Simulation summary

We ran r2SCAN on GdRu2 (space group P63/mmc) and found that its heat of formation is -0.26 eV atom⁻¹. As measured, it has a formation enthalpy of -65.1 kJ/mol (powder, direct synthesis calorimetry).
When AuAsSe (space group P1) is calculated with r2SCAN, the heat of formation is -0.03 eV atom⁻¹.
We ran r2SCAN on RhAsO4 (space group I41md) and found that its heat of formation is -1.11 eV atom⁻¹.
We ran PBEsol on Ga4Sb4P5As3 (space group Pmm2) and found that its heat of formation is 0.02 eV atom⁻¹.
We ran optB86b-vdW on BiSbSe₂Te (space group Cm) (remark: doubtful: it includes the strain energy of another functional's geometry) and found that its heat of formation is -0.29 eV atom⁻¹.
We ran RPA@r2SCAN on Nb6PdGa (space group Pm-3) and found that its heat of formation is -0.19 eV atom⁻¹.
When KGd(CO₃)₂ (space group C2/c) is calculated with r2SCAN, the heat of formation is -2.29 eV atom⁻¹.
We ran r2SCAN on Ir₂PtZn₄ (space group Cmmm) and found that its heat of formation is -0.33 eV atom⁻¹.
When AgGeP (space group R3m) is calculated with RPA@r2SCAN, the heat of formation is 0.04 eV atom⁻¹.
We ran r2SCAN on Y₄CAsS₂ (space group I4/mmm) and found that its heat of formation is -1.72 eV atom⁻¹.
We ran r2SCAN+rVV10 on MgAl₂Te₂Se₂ (space group P1) and found that its heat of formation is -0.91 eV atom⁻¹.
When Sr4PSbICl (space group P-1) (P-1 order) is calculated with r2SCAN, the heat of formation is -1.73 eV atom⁻¹.
When Au2SnO4 (space group P-1) is calculated with r2SCAN+rVV10, the heat of formation is -0.83 eV atom⁻¹.
We ran r2SCAN+rVV10 on BeSO4 (space group I-4) and found that its heat of formation is -2.01 eV atom⁻¹. When it is measured, the formation enthalpy is -288.05 kcal/mol (α, 298 K).
When SrCaSe2 (space group R-3m) is calculated with r2SCAN+rVV10, the heat of formation is -2.35 eV atom⁻¹.
When TaAgAl₂ (space group P4/mmm) is calculated with r2SCAN, the heat of formation is -0.16 eV atom⁻¹.